Task: estimate the r2SCAN+SOC result for Ce2Au2O2TeS in Imma.
Answer: DOS within ~0.4 eV of EF 0.845 states/eV per atom, max. atomic spin moment ms 0.548 Bohr magnetons and largest absolute orbital contribution to an atom's magnetic moment 0.107 Bohr magnetons

Q: What does hybrid DFT (HSE06) give for a (001)-oriented Zn(NO3)2·2H2O surface in P21/c (outermost layer 2 O, subsurface N, from the bulk band edges)?
A: The VBM depth below vacuum is 9.75 eV.

Task: estimate the DFT (PBEsol) result for Mn2CoSn in F-43m (+2% biaxial strain in the (111) plane, other dimensions held) (remark: doubtful: a reported test of magnetic order or of stability may not show what is said of it).
Answer: net magnetic moment μ 0.74 μB/atom
Experiment gives unstrained Mn2CoSn (F-43m) a saturation moment per atom of 0.745 μB (polycrystal, 5 K, SQUID).

Q: What does DFT (r2SCAN) give for a (106)-oriented CuCdAlTe3 surface in I-42d?
A: The specific surface energy is 0.38 J/m^2.

Task: estimate the DFT (r2SCAN) result for a (201)-oriented HfCoGe surface in Pnma.
Answer: E_vac − EF 4.04 eV

Task: estimate the DFT (r2SCAN) result for CaScTiIr2 in I-4m2.
Answer: volume 20.4 Å³ per atom

Q: What does DFT (r2SCAN) give for TaNb4C5 in Immm?
A: The position of the reflectivity dip is 440 nm and the reflectance at the dip minimum is 33 %.

Q: What does r2SCAN with spin–orbit coupling give for electrons in the conduction band of Lu2ZnO4 in C2/m?
A: The S (900 K, doping 1e+18 cm⁻³) is -552 uV/K, the S (900 K, doping 1e+19 cm⁻³) is -355 uV/K and the S (900 K, doping 1e+20 cm⁻³) is -170 uV/K.

Q: What does hybrid DFT (HSE06) give for TlAlThS4 in P21/m?
A: The calculated VBM–CBM gap is 3.06 eV.

Task: estimate the DFT (r2SCAN) result for YTiO3Br in C2/m.
Answer: E above hull 0.0 meV/atom, cohesive energy per atom 6.39 eV/atom and crystallographic density Dx 4.65 g cm⁻³

Task: estimate the hybrid DFT (HSE06) result for NbVAu10 in C2/m (remark: not the ground state).
Answer: E_form -0.04 eV/atom

Task: estimate the DFT (r2SCAN) result for CaHfNbIr2 in I-4m2.
Answer: E_form -0.69 eV/atom

Task: estimate the HSE06+BSE result for NaCdPO4 in I-4 (-3% biaxial strain in the (100) plane).
Answer: EB of the lowest-lying direct exciton 1.192 eV, photon energy of the first optically allowed exciton resonance 4.571 eV and index of refraction n at a wavelength of 589 nm accounting for electron-hole attraction 1.678

Task: estimate the PBEsol+DMFT result for Fe6IrSi in R-3m (in the unit cell of Fe6IrGa).
Answer: largest long-lived d-shell local moment in the paramagnetic state 2.290 Bohr magnetons and largest instantaneous d-shell moment m_inst 2.609 Bohr magnetons

Q: What does DFT (r2SCAN) give for ZrCo2Ga5 in I4/mmm?
A: The net magnetic moment μ is 0.10 μB/atom.

Task: estimate the hybrid DFT (HSE06) result for the (010) surface of La2NiO3F2 in Cccm (ending in half a plane of O over F, from the bulk band edges).
Answer: conduction band minimum below the vacuum level 2.16 eV

Q: What does rSCAN give for Ba2BiTaO6 in Pmm2 (-2% axial strain in the [010] direction)?
A: The calculated smallest direct gap is 2.667 eV.
As measured, Ba2BiTaO6 (R-3) has a band gap of 3.2 eV (film, 40 nm, optical absorption).

Task: estimate the r2SCAN+rVV10 result for C11H16N2O4S in P21.
Answer: CBM effective mass 22.00 m_e

Task: estimate the DFT-LDA result for 2H-tungsten ditelluride (remark: without LO-TO splitting).
Answer: highest phonon wavenumber at q = 0 (without LO–TO splitting) 248 cm⁻¹

Q: What does DFT (r2SCAN) give for Rb4NpPu3O8 in R-3m?
A: The shortest Pu–O distance is 2.39 angstrom, the shortest Np–O distance is 2.40 angstrom and the shortest Rb–O distance is 2.95 angstrom.

Q: What does r2SCAN+rVV10 give for Al2SeF4 in Cmcm?
A: The volume is 15.6 Å³ per atom.

Task: estimate the r2SCAN with HSE06 band edges result for Ir vacancy in IrSb2 in P21/c (in the growth that favours it most).
Answer: defect formation energy of the +1 charge state for EF at the valence band edge 2.33 eV, defect formation energy of the 0 charge state for EF at the valence band edge 2.65 eV and defect formation energy of the -1 charge state for EF at the valence band edge 3.12 eV

Q: What does SevenNet-l3i5+D3(BJ) (machine-learned potential) give for Mg4SnSiO8 in P3m1?
A: The E_form is -2.49 eV/atom.

Task: estimate the r2SCAN with HSE06 band edges result for a nitrogen atom occupying a sulfur lattice site in wurtzite-stannite copper cadmium germanium sulfide (Wyckoff position 2a (0, 0.7, 0.35)) (remark: further charges may be stable).
Answer: no-phonon line energy for electron trapping by the defect in charge state 0 1.18 eV, reorganisation energy λ for electron capture by a centre of charge 0 0.15 eV, average phonon energy ⟨ħω⟩ for electron trapping at a defect of charge 0 33 meV, lower bound on the Huang–Rhys factor S for electron capture in charge state 0 4.4, classical activation energy for non-radiative electron capture by a centre of charge 0 1.85 eV and emission peak energy for radiative electron capture in charge state 0 1.04 eV